DFT results

compound  space group  system  functional  result  experimental value
hexagonal Al₃CuNi₂Lu₃  P-62m, No. 189  -  r2SCAN  G-modulus 47 GPa; E 122 GPa  -
MnTi2N2  P4/nmm  -  r2SCAN  formation energy per atom -1.51 eV atom⁻¹  -
RhO2  P42/mnm  -  r2SCAN  ρ × λ parallel to the c axis 12.21 10⁻¹⁶ Ω m²  -
tetragonal TaTiCN  P4/mmm, No. 123  -  LDA  lowest q = 0 optical phonon frequency ν_opt (minus sign if imaginary) 220.8 cm^-1  -
orthorhombic Ti₂Ga₅NaO₁₂  Pbam, No. 55  -  an independent-particle absorption spectrum (r2SCAN, shifted to HSE06's gap)  birefringence Δn at 589 nm 0.091; real part of the complex refractive index at 589 nm 2.00; computed absorption onset offset E_onset − Eg 0.11 eV  -
hexagonal Sn₅NbLa₃  P6₃/mcm, No. 193  -  r2SCAN  crystallographic density Dx 7.30 g/cm3; energy relative to competing phases 70 meV atom⁻¹; cohesive energy 4.50 eV atom⁻¹; Fermi-level density of states 0.77 per eV per atom  -
Ba2Pd  R-3m  -  r2SCAN+rVV10  formation energy per atom -0.42 eV atom⁻¹  -
GaAlBAs3  P3m1  +1% biaxial strain in the (11-20) plane  LDA  V/N 19.8 Å³/atom  -
triclinic (C₂H₄O₂)₂(Cl₂)  P-1, No. 2  -  r2SCAN+D4  formation energy per atom -0.63 eV atom⁻¹  -
cubic CrV  Pm-3m, No. 221  -  SevenNet-l3i5 (machine-learned potential)  enthalpy of mixing ΔH_mix with respect to pure Im-3m vanadium and Im-3m chromium -141.3 meV atom⁻¹  -
rhombohedral GaInO₂  R3m, No. 160  two-dimensional (2D) nanosheet, 3-layer-thick film  LDA  energy of cleavage 0.45 J/m²  -
AsTe  P21/m  -  vdW-DF-cx  V/N 26.4 Å³/atom  -
cubic NiSc  Pm-3m, No. 221  under 8 GPa pressure  r2SCAN+rVV10  V/N 14.6 Å³/atom  NiSc (Pm-3m) at ambient pressure: volume 15.94 Å³/atom (diffraction)
chalcostibite CuSbS₂  -  -  HSEsol  V/N 21.1 Å³/atom  volume 20.69 Å³/atom (diffraction)
monoclinic ZrO₂  -  -  r2SCAN+rVV10  crystallographic density Dx 5.84 g/cm3; energy relative to competing phases -375 meV atom⁻¹; cohesive energy 7.69 eV atom⁻¹  density 5.73 g/cm³ (monoclinic), cohesive energy 7.59 eV per atom (atomization enthalpy at 298 K, from measured heats, thermochemical cycle)
Hg6Nb6O19Se2  I41/amd  -  r2SCAN  total magnetic moment per atom 0.00 Bohr magnetons per atom  -